Simulation summary

rock salt niobium(IV) carbide (NbC), at p = 4 GPa by GGA-PBEsol -> mean linear thermal expansion coefficient at 300 K 5.200 10⁻⁶/K, mean Grüneisen parameter at 300 K 1.879, heat capacity at constant pressure at 300 K 37.12 J/(mol K), entropy at 298.15 K 34.34 J/(mol K) [experiment: NbC (Fm-3m) at ambient pressure: heat capacity = 37.32 J/(mol K) (300 K), standard entropy = 8.9 cal/(mol K) (298 K); NbC (face-centred cubic, Fm-3m) at ambient pressure: linear thermal expansion coefficient = 6.84 10⁻⁶/K]
Mg₂TiSiO₆ [R3] by PET-OMAD-S (machine-learned potential) -> mean linear thermal expansion coefficient at 300 K 7.289 10⁻⁶/K, mean Grüneisen parameter at 300 K 1.270, heat capacity at constant pressure at 300 K 176.1 J/(mol K), entropy at 298.15 K 133.4 J/(mol K)
cubic scandium(III) nitride (ScN) by GGA-PBEsol -> mean linear thermal expansion coefficient at 300 K 7.640 10⁻⁶/K, mean Grüneisen parameter at 300 K 1.752, heat capacity at constant pressure at 300 K 38.18 J/(mol K), entropy at 298.15 K 29.92 J/(mol K) [experiment: linear thermal expansion coefficient = 8.4 10⁻⁶/K (face-centred cubic, 293 to 1343 K), heat capacity = 37.1 J/(mol K) (298.15 K), standard entropy = 7.1 cal/(mol K) (298 K)]
AlB2-type yttrium diboride (YB2) [P6/mmm] by GGA-PBEsol -> mean linear thermal expansion coefficient at 300 K 5.933 10⁻⁶/K, thermal expansion coefficient across the c axis at 300 K 5.203 10⁻⁶/K, thermal expansion coefficient along the c axis at 300 K 7.391 10⁻⁶/K, mean Grüneisen parameter at 300 K 1.207, heat capacity at constant pressure at 300 K 54.81 J/(mol K), entropy at 298.15 K 46.20 J/(mol K) [experiment: linear thermal expansion coefficient = 9.4 10⁻⁶/K (in the basal plane, 300 to 900 K), linear thermal expansion coefficient = 8.5 10⁻⁶/K (along c, 300 to 900 K)]
Nb2VB6 [R-3m] by GGA-PBEsol -> mean linear thermal expansion coefficient at 300 K 5.760 10⁻⁶/K, mean Grüneisen parameter at 300 K 1.671, heat capacity at constant pressure at 300 K 146.07 J/(mol K), entropy at 298.15 K 112.68 J/(mol K)
Cu₃ScGa₂O₆ [C2/m] by PET-OMAD-S (machine-learned potential) -> mean linear thermal expansion coefficient at 300 K 5.204 10⁻⁶/K, mean Grüneisen parameter at 300 K 0.791, heat capacity at constant pressure at 300 K 236.9 J/(mol K), entropy at 298.15 K 261.2 J/(mol K)
rock salt lithium hydride (LiH), at p = 5 GPa by LDA (remark: doubtful) -> mean linear thermal expansion coefficient at 300 K 16.43 10⁻⁶/K, mean Grüneisen parameter at 300 K 0.964, heat capacity at constant pressure at 300 K 23.88 J/(mol K), entropy at 298.15 K 14.648 J/(mol K) [experiment: LiH (Fm-3m) at ambient pressure: linear thermal expansion coefficient = 36.5 10⁻⁶/K (300 K, quoted in Table 2), heat capacity = 27.87 J/(mol K) (298 K), standard entropy = 20 J/(mol K) (298.15 K, evaluated compilation)]
Pb (elemental lead) [Fm3̄m] by GGA-PBEsol -> mean linear thermal expansion coefficient at 300 K 22.62 10⁻⁶/K, mean Grüneisen parameter at 300 K 2.333, heat capacity at constant pressure at 300 K 26.35 J/(mol K), entropy at 298.15 K 62.31 J/(mol K) [experiment: linear thermal expansion coefficient = 29.4 10⁻⁶/K, Grüneisen parameter = 2.77 (293 K), heat capacity = 26.44 J/(mol K) (cubic, 298 K), standard entropy = 64.81 J/(mol K) (cubic, 298 K)]
BeTe (beryllium telluride) [F4̄3m] by GGA-PBEsol -> mean linear thermal expansion coefficient at 300 K 7.260 10⁻⁶/K, mean Grüneisen parameter at 300 K 0.853, heat capacity at constant pressure at 300 K 41.28 J/(mol K), entropy at 298.15 K 52.86 J/(mol K) [experiment: linear thermal expansion coefficient = 7.66 10⁻⁶/K (zinc blende, 300 K)]
Ti₂NbB₆ [R3̄m] by PET-OMAD-S (machine-learned potential) -> mean linear thermal expansion coefficient at 300 K 6.598 10⁻⁶/K, mean Grüneisen parameter at 300 K 1.535, heat capacity at constant pressure at 300 K 139.14 J/(mol K), entropy at 298.15 K 94.14 J/(mol K)
Ti₃NbH₈ [Pm3̄m] by GGA-PBEsol -> mean linear thermal expansion coefficient at 300 K 4.611 10⁻⁶/K, mean Grüneisen parameter at 300 K 1.021, heat capacity at constant pressure at 300 K 112.97 J/(mol K), entropy at 298.15 K 116.94 J/(mol K)
TaTiRh6 [Fm-3m] by GGA-PBEsol -> mean linear thermal expansion coefficient at 300 K 7.537 10⁻⁶/K, mean Grüneisen parameter at 300 K 2.211, heat capacity at constant pressure at 300 K 194.00 J/(mol K), entropy at 298.15 K 247.84 J/(mol K)
fcc calcium metal (Ca) [Fm3̄m] by GGA-PBEsol -> mean linear thermal expansion coefficient at 300 K 20.28 10⁻⁶/K, mean Grüneisen parameter at 300 K 1.066, heat capacity at constant pressure at 300 K 25.61 J/(mol K), entropy at 298.15 K 42.18 J/(mol K) [experiment: linear thermal expansion coefficient = 22 10⁻⁶/K (fcc, 298 K), Grüneisen parameter = 1.09 (298 K, heat capacity taken from Debye model, expansion and bulk modulus), heat capacity = 25 J/(mol K) (273 to 373 K, mean over range), standard entropy = 41.6 J/(mol K) (298.15 K)]
TaP [I41md] by PET-OMAD-S (machine-learned potential) -> mean linear thermal expansion coefficient at 300 K 5.881 10⁻⁶/K, mean Grüneisen parameter at 300 K 1.517, heat capacity at constant pressure at 300 K 43.66 J/(mol K), entropy at 298.15 K 50.32 J/(mol K)
B2 GaRu [Pm-3m] by PET-OMAD-S (machine-learned potential) -> mean linear thermal expansion coefficient at 300 K 10.53 10⁻⁶/K, mean Grüneisen parameter at 300 K 2.227, heat capacity at constant pressure at 300 K 48.04 J/(mol K), entropy at 298.15 K 65.08 J/(mol K)
Au (gold) [Fm3̄m] by LDA -> mean linear thermal expansion coefficient at 300 K 13.27 10⁻⁶/K, mean Grüneisen parameter at 300 K 3.179, heat capacity at constant pressure at 300 K 25.58 J/(mol K), entropy at 298.15 K 46.92 J/(mol K) [experiment: linear thermal expansion coefficient = 14.2 10⁻⁶/K (at STP), Grüneisen parameter = 3.03 (293 K, from expansion), heat capacity = 25.2 J/(mol K) (298 K, commercially pure), standard entropy = 47.4 J/(mol K) (298.15 K, evaluated compilation)]
rock-salt ScP [Fm-3m] by GGA-PBEsol -> mean linear thermal expansion coefficient at 300 K 9.291 10⁻⁶/K, mean Grüneisen parameter at 300 K 1.436, heat capacity at constant pressure at 300 K 44.42 J/(mol K), entropy at 298.15 K 45.76 J/(mol K)
CsCl-type ruthenium monoaluminide (RuAl) by GGA-PBEsol -> mean linear thermal expansion coefficient at 300 K 7.866 10⁻⁶/K, mean Grüneisen parameter at 300 K 1.829, heat capacity at constant pressure at 300 K 45.86 J/(mol K), entropy at 298.15 K 51.34 J/(mol K)
Ag₃Pb [Pm3̄m] by GGA-PBEsol -> mean linear thermal expansion coefficient at 300 K 24.34 10⁻⁶/K, mean Grüneisen parameter at 300 K 2.977, heat capacity at constant pressure at 300 K 105.56 J/(mol K), entropy at 298.15 K 201.52 J/(mol K)
CuAu-ordered AlGaAs₂ by PET-OMAD-S (machine-learned potential) -> mean linear thermal expansion coefficient at 300 K 4.959 10⁻⁶/K, mean Grüneisen parameter at 300 K 0.586, heat capacity at constant pressure at 300 K 91.24 J/(mol K), entropy at 298.15 K 123.92 J/(mol K)
rock-salt PbSe [Fm-3m], at 4 GPa by PET-OMAD-S (machine-learned potential) -> mean linear thermal expansion coefficient at 300 K 15.42 10⁻⁶/K, mean Grüneisen parameter at 300 K 2.003, heat capacity at constant pressure at 300 K 50.32 J/(mol K), entropy at 298.15 K 97.68 J/(mol K) [experiment: PbSe (Fm-3m) at ambient pressure: heat capacity = 50.2 J/(mol K), standard entropy = 105 J/(mol K) (single crystal, 298.15 K, selected from third-law and electrochemical cell data); PbSe (NaCl type, Fm-3m) at ambient pressure: Grüneisen parameter = 1.65; PbSe (cubic, Fm-3m) at ambient pressure: linear thermal expansion coefficient = 19.4 10⁻⁶/K (300 K)]
Ir3Pt [Pm-3m] by PET-OMAD-S (machine-learned potential) -> mean linear thermal expansion coefficient at 300 K 7.725 10⁻⁶/K, mean Grüneisen parameter at 300 K 2.707, heat capacity at constant pressure at 300 K 97.64 J/(mol K), entropy at 298.15 K 142.08 J/(mol K) [experiment: Pt0.25Ir0.75 (alloy, Fm-3m): linear thermal expansion coefficient = 7.38 10⁻⁶/K (295 to 378 K, push-rod dilatometry)]
GaB₃As₄ [P4̄3m] by PET-OMAD-S (machine-learned potential) -> mean linear thermal expansion coefficient at 300 K 4.890 10⁻⁶/K, mean Grüneisen parameter at 300 K 0.794, heat capacity at constant pressure at 300 K 156.24 J/(mol K), entropy at 298.15 K 166.48 J/(mol K)
Sn2Si [I41/amd] by GGA-PBEsol -> mean linear thermal expansion coefficient at 300 K 16.51 10⁻⁶/K, mean Grüneisen parameter at 300 K 1.855, heat capacity at constant pressure at 300 K 74.73 J/(mol K), entropy at 298.15 K 125.25 J/(mol K)